| Formula | Space group | System | Method | Result | expt. |
|---|---|---|---|---|---|
| Sn<sub>2</sub>Be<sub>2</sub>PAs<sub>3</sub> | C2 | +1.5% biaxial strain parallel to (001) | PET-OMAD-S (machine-learned potential) | lowest optical phonon at the zone centre (negative if imaginary) 81.98 cm⁻¹ | - |
| Hf<sub>2</sub>Y<sub>2</sub>O<sub>5</sub>S<sub>2</sub> | I4/mmm | - | r2SCAN shifted to the HSE06 gap | refractive index at long wavelengths 2.18; electronic permittivity 4.74; refractive index at 589 nm 2.24; birefringence at long wavelengths 0.000; birefringence at 589 nm 0.006; Abbe number 25 | - |
| TlNi<sub>3</sub>Y<sub>2</sub>Ge<sub>4</sub> | P-4m2 | - | HSE06 | calculated band gap 0.00 eV | - |
| Nb<sub>5</sub>Ta<sub>6</sub> | C2/m | - | r2SCAN | wavelength (dip in reflectance) 560 nm; reflectance (dip in reflectance) 44 % | - |
| ReCa<sub>2</sub>N<sub>3</sub> | C2/c | - | r2SCAN | states at Fermi level with spin-orbit coupling 0.09 per eV per atom | - |
| zinc hexathiohypodiphosphate | C2/m | - | PBE+D3 | lattice constant a 5.927 Å; lattice constant b 10.265 Å; lattice constant c 6.666 Å; cell angle β 107.04 degrees | a = 5.97 Å (on the paper's own axes) |
| C<sub>12</sub>H<sub>8</sub>N<sub>2</sub>O<sub>4</sub>Zn | Fdd2 | - | r2SCAN+rVV10 | hole density of states mass 8.4 m_e; effective density of valence states at 300 K 6.1e+20 per cm³; distance to the next valence band 0.00 eV | - |
| OsSi<sub>2</sub>P<sub>4</sub> | P2<sub>1</sub> | - | r2SCAN | shear modulus 105 GPa; Young's modulus 255 GPa | - |